Formula	Space group	Case	measured	Theory	Result
4Hc-TaSe2	-	(0001) face, terminated by Se over Ta	TaSe2 (P63/mmc): work function 5.5 eV (film, 4 layers, in-situ ultraviolet photoemission)	r2SCAN+rVV10	work function 5.5 eV
AlZrMoS5	No. 166	-	-	r2SCAN+rVV10	formation energy -1.3 eV per atom
Rb2Hg3Sn2S8	No. 14	(110) face	-	r2SCAN+rVV10	surface energy 0.4 J/m²
In3GaGe4O14	R-3m	-	-	DFT (PBEsol)	hole mass (harmonic mean over directions) 2.202 m_e
Y3Mg2Pd2	No. 65	-	-	DFT (r2SCAN)	bulk modulus 58 GPa
TiZn3	No. 194	-	-	DFT (r2SCAN)	interband ε2 (3 eV) 9.7; interband ε2 (5 eV) 23
SrNi4Si2	No. 140	-	-	DFT (r2SCAN)	electrons per atom (filled shells, Ni 3d) 8.9; band centre from the Fermi level (filled shells, Ni 3d) -1.99 eV; electrons per atom (filled shells, Si 3p) 3.3; band centre from the Fermi level (filled shells, Si 3p) -3.83 eV
DyNiGe2	No. 63	-	-	DFT (r2SCAN)	permittivity at 633 nm (ε1) 1.9; permittivity at 633 nm (ε2) 16
SmOs2Si2	No. 139	-	-	DFT (r2SCAN)	states at Fermi level with spin-orbit coupling 0.50 per eV per atom
Y2NbIr3	No. 194	193Ir Mössbauer spectrum	-	DFT (r2SCAN)	isomer shift against Ir metal (Ir) 1.28 mm/s
xenotime TbPO4	-	-	a = 6.931, c = 6.061 Å (diffraction)	rVV10	lattice constant a 6.974 Å; lattice constant c 6.131 Å
ThNBr	No. 129	O_N	-	hybrid DFT (HSE06)	transition level above valence band (+1/0) 3.60 eV; transition level below conduction band (+1/0) 0.03 eV
Re2N	P63/mmc	-	-	DFT (r2SCAN)	plasma frequency 5.42 eV; rms Fermi velocity 6.33 ×10⁵ m/s; resistivity times mean free path 11.0 ×10⁻¹⁶ Ω m²; lowest plasma frequency 4.84 eV; highest plasma frequency 5.69 eV; resistivity times mean free path along best axis 10.1 ×10⁻¹⁶ Ω m²
Y2PdZn	P21/m	-	-	DFT (r2SCAN)	colour CIELAB (L*) 79; colour CIELAB (a*) 1; colour CIELAB (b*) 11; colour CIELAB (C*) 11
InGaZnO4	No. 10	Li_Zn-Al_Zn pair, ordered arrangement of the alloy atoms	-	PBE0	binding energy (positive if they attract) (Al_Zn(+1) + Li_Zn(0) → Al_Zn–Li_Zn(+1)) 0.09 eV; binding energy (positive if they attract) (Al_Zn(+1) + Li_Zn(-1) → Al_Zn–Li_Zn(0)) 0.47 eV
Ni2P2O7	No. 162	-	Ni2P2O7 (P21/c): volume 10.68 Å³/atom (diffraction)	a learned potential, on a structure that the potential relaxed and DFT didn't	volume by a learned potential, on a structure that it relaxed and DFT didn't 11.54 Å³ per atom; formation energy by a learned potential, on a structure that it relaxed and DFT didn't -2.108 eV per atom; energy above rivals by a learned potential, on a structure that it relaxed and DFT didn't 39 meV per atom